Calculations on Sr<sub>6</sub>Fe<sub>2</sub>O<sub>9</sub> [Cmmm, #65] with r2SCAN+U yield an E<sub>f</sub> of -2.7 eV/atom.
With DFT (r2SCAN), we obtain for Sr3MgHfO6 [R-3c] a density ρ of 5.87 g/cm3, a ΔE vs. competing phases of 89 meV per atom and a cohesive energy of 5.97 eV/atom.
With DFT (r2SCAN), we obtain for Sc<sub>3</sub>Pt<sub>4</sub>Sn<sub>2</sub> [P-62m, #189] a magnetization M of 0.0 μB/atom.
Calculations on Mg3B4 [Immm] with r2SCAN with the coupling to phonons yield a r2SCAN Sommerfeld coefficient of 3.47 mJ/(mol K²).
With r2SCAN+rVV10, we obtain for Tl<sub>2</sub>Ca<sub>2</sub>SnS<sub>4</sub> [P-3m1, #164] a magnetization M of 0.0 μB/atom.
Calculations on NaLaRuH<sub>6</sub> [F-43m, #216] with at 0 K, r2SCAN yield a largest component of the clamped Pockels tensor of 9.93 pm/V, a maximum clamped electro-optic figure of merit n³r of 108.1 pm/V and a highest ratio of constant-strain n³r to relative permittivity along the field of 9.11 pm/V.
Experiment gives unstrained ZnO (P63mc) a transverse speed of sound of 2.945 km/s (300 K). Experiment gives unstrained ZnO (wurtzite, P63mc) a Debye temperature of 416 K (calorimetric, low-temperature limit). Calculations on zincite (zinc oxide) (+2.4% biaxial strain in the (0001) plane) with DFT (PBEsol) yield a speed of sound (shear waves, polycrystal) of 2.697 km s⁻¹ and a Debye characteristic temperature from elastic data of 394.4 K.
Calculations on RbEuF<sub>3</sub> [Pnma, #62] with DFT (PBE) yield an E<sub>f</sub> of -3.3 eV/atom.
When CaWO4 (I41/a) is measured, the bulk modulus is 74 GPa (scheelite, powder, ADXRD in diamond-anvil cell). Calculations on CaWO4 [I41/a] with PET-OMAD-S (machine-learned potential) yield a bulk elastic modulus of 82 GPa.
With r2SCAN+U, we obtain for NiOsO<sub>3</sub>(OH) [Pc, #7] a computed band gap of 1.0 eV.
With r2SCAN0, we obtain for Rb<sub>2</sub>BaCl<sub>4</sub> [I-42d, #122] a V/N of 31 Å3/atom.
Experiment gives ZnS (F-43m) an electron mass of 0.34 m_e (zincblende, average mass at zone centre). Calculations on zinc blende ZnS with DFT (PBEsol) yield a CBM effective mass of 0.17 m0.
Calculations on ordered In<sub>0.5</sub>Al<sub>1.5</sub>Se<sub>3</sub> [Pc, #7] with DFT (r2SCAN) yield a computed band gap of 1.9 eV.
Calculations on AlB2-type titanium diboride [P6/mmm, #191] (-2.4% uniaxial strain along [1-100]) with DFT (r2SCAN) yield a softest optical mode frequency at q = 0 (negative if unstable) of 514.0 cm-1, a λ of 0.110 and a mean free path l<sub>e</sub> of conduction electrons at room temperature of 41.19 nm.
Calculations on Sc<sub>3</sub>HfGeSi<sub>7</sub> [Pmm2, #25] with DFT (r2SCAN) yield a density ρ of 4.79 g/cm3, a ΔE vs. competing phases of 52 meV per atom, a cohesive energy of 5.11 eV/atom and a density of states at the Fermi level of 0.29 per eV per atom.
With PET-OMat-S (machine-learned potential), we obtain for half-Heusler TiNiSi (remark: without LO-TO splitting) a highest-frequency Γ mode without LO–TO splitting of 334 cm-1.